DFT results

Measurements on MnSe (Fm-3m) find a standard entropy of 90.8 J/(mol K) (298.15 K, evaluated compilation). r2SCAN gives gamma-MnSe a vibrational entropy S_vib at T = 50 K of 12.2 J/(mol K), a vibrational entropy S_vib at T = 100 K of 30.0 J/(mol K), a vibrational entropy S_vib at T = 200 K of 57.6 J/(mol K), a vibrational entropy S_vib at T = 298 K of 76.0 J/(mol K), a vibrational entropy S_vib at T = 600 K of 110.0 J/(mol K) and a vibrational entropy S_vib at T = 1000 K of 135.2 J/(mol K).
r2SCAN+rVV10 gives amorphous Ta73Hf19Nb8 oxide (remark: a learned potential made the glass) a vibrational entropy at 300 K of 2.43 k_B per atom and a zero-point vibrational energy (ZPVE) of 71.2 meV/atom.
r2SCAN predicts that GaSi3C3N in Pm has a vibrational entropy S_vib at T = 50 K of 1.6 J/(mol K), a vibrational entropy S_vib at T = 100 K of 10.4 J/(mol K), a vibrational entropy S_vib at T = 200 K of 43.2 J/(mol K), a vibrational entropy S_vib at T = 298 K of 80.0 J/(mol K), a vibrational entropy S_vib at T = 600 K of 181.6 J/(mol K) and a vibrational entropy S_vib at T = 1000 K of 272.8 J/(mol K).
PBEsol+DMFT gives the Hf-Ti-Al compound HfTi₂Al₄ in I4/mmm an electronic heat capacity coefficient of 14.021 mJ/(mol K²).
PBEsol+DMFT gives the Co-Pd compound Co₄Pd₅ in I4/mmm an electronic heat capacity coefficient of 321.75 mJ/(mol K²).
r2SCAN+rVV10 gives AgSn₃Se₆ (silver tin selenide) in R3 an E above hull of 94 meV/atom, an atomisation energy per atom of 3.29 eV atom⁻¹, an electronic density of states at the Fermi level N(EF) of 0.56 per eV per atom, a bare Sommerfeld coefficient of 13.1 mJ/(mol K²), a ρ_calc of 6.04 g/cm³ and a spin-orbit-corrected formation energy per atom of -0.310 eV atom⁻¹.
r2SCAN+rVV10 predicts that AuSnTe in Pmn21 has an E above hull of 30 meV/atom, an atomisation energy per atom of 3.43 eV atom⁻¹, an electronic density of states at the Fermi level N(EF) of 0.43 per eV per atom, a bare Sommerfeld coefficient of 3.06 mJ/(mol K²), a ρ_calc of 9.15 g/cm³ and a spin-orbit-corrected formation energy per atom of -0.169 eV atom⁻¹.
r2SCAN+rVV10 gives As₃Se₄ in C2/m an E above hull of 123 meV/atom, an atomisation energy per atom of 2.86 eV atom⁻¹, an electronic density of states at the Fermi level N(EF) of 0.23 per eV per atom, a bare Sommerfeld coefficient of 3.78 mJ/(mol K²) and a ρ_calc of 5.54 g/cm³.
r2SCAN+rVV10 predicts that Nd4S3Br6 in C2/c has a vibrational entropy S_vib at T = 50 K of 86 J/(mol K), a vibrational entropy S_vib at T = 100 K of 216 J/(mol K), a vibrational entropy S_vib at T = 200 K of 400 J/(mol K), a vibrational entropy S_vib at T = 298 K of 521 J/(mol K), a vibrational entropy S_vib at T = 600 K of 744 J/(mol K) and a vibrational entropy S_vib at T = 1000 K of 907 J/(mol K).
r2SCAN gives the Pt-Rh-Al compound Pt₂RhAl in Fmmm an E above hull of 9 meV/atom, an atomisation energy per atom of 5.78 eV atom⁻¹, an electronic density of states at the Fermi level N(EF) of 0.58 per eV per atom, a bare Sommerfeld coefficient of 5.48 mJ/(mol K²), a ρ_calc of 15 g/cm³ and a spin-orbit-corrected formation energy per atom of -0.660 eV atom⁻¹.
PBEsol+DMFT predicts that Nb3Mo3N4 in P4mm has an electronic heat capacity coefficient of 11.01 mJ/(mol K²).
PBEsol+DMFT predicts that the Y-Sc-Ni compound Y₂ScNi₉ in R3̄m (at 3 GPa) has an electronic heat capacity coefficient of 42.66 mJ/(mol K²).
r2SCAN predicts that the Sc-Ni-Ir compound Sc₃NiIr₂ in P4/mmm has an E above hull of 20 meV/atom, an atomisation energy per atom of 6.07 eV atom⁻¹, an electronic density of states at the Fermi level N(EF) of 0.45 per eV per atom, a bare Sommerfeld coefficient of 6.30 mJ/(mol K²), a ρ_calc of 9.82 g/cm³ and a spin-orbit-corrected formation energy per atom of -0.891 eV atom⁻¹.
r2SCAN gives CaMg4In2 in P42/mnm an E above hull of 22 meV/atom, an atomisation energy per atom of 2.19 eV atom⁻¹, an electronic density of states at the Fermi level N(EF) of 0.38 per eV per atom, a bare Sommerfeld coefficient of 6.37 mJ/(mol K²) and a ρ_calc of 3.46 g/cm³.
r2SCAN gives IrVO5 in C2/c a constant-volume heat capacity (Cv, 50 K) of 18.2 J/(mol K), a constant-volume heat capacity (Cv, 100 K) of 49.7 J/(mol K), a constant-volume heat capacity (Cv, 200 K) of 98.0 J/(mol K), a constant-volume heat capacity (Cv, 298 K) of 125.3 J/(mol K), a constant-volume heat capacity (Cv, 600 K) of 157.5 J/(mol K) and a constant-volume heat capacity (Cv, 1000 K) of 168.0 J/(mol K).
r2SCAN+U gives Zn₂MnSbO₆ in P1 a constant-volume heat capacity (Cv, 50 K) of 27 J/(mol K), a constant-volume heat capacity (Cv, 100 K) of 77 J/(mol K), a constant-volume heat capacity (Cv, 200 K) of 151 J/(mol K), a constant-volume heat capacity (Cv, 298 K) of 191 J/(mol K), a constant-volume heat capacity (Cv, 600 K) of 232 J/(mol K) and a constant-volume heat capacity (Cv, 1000 K) of 243 J/(mol K).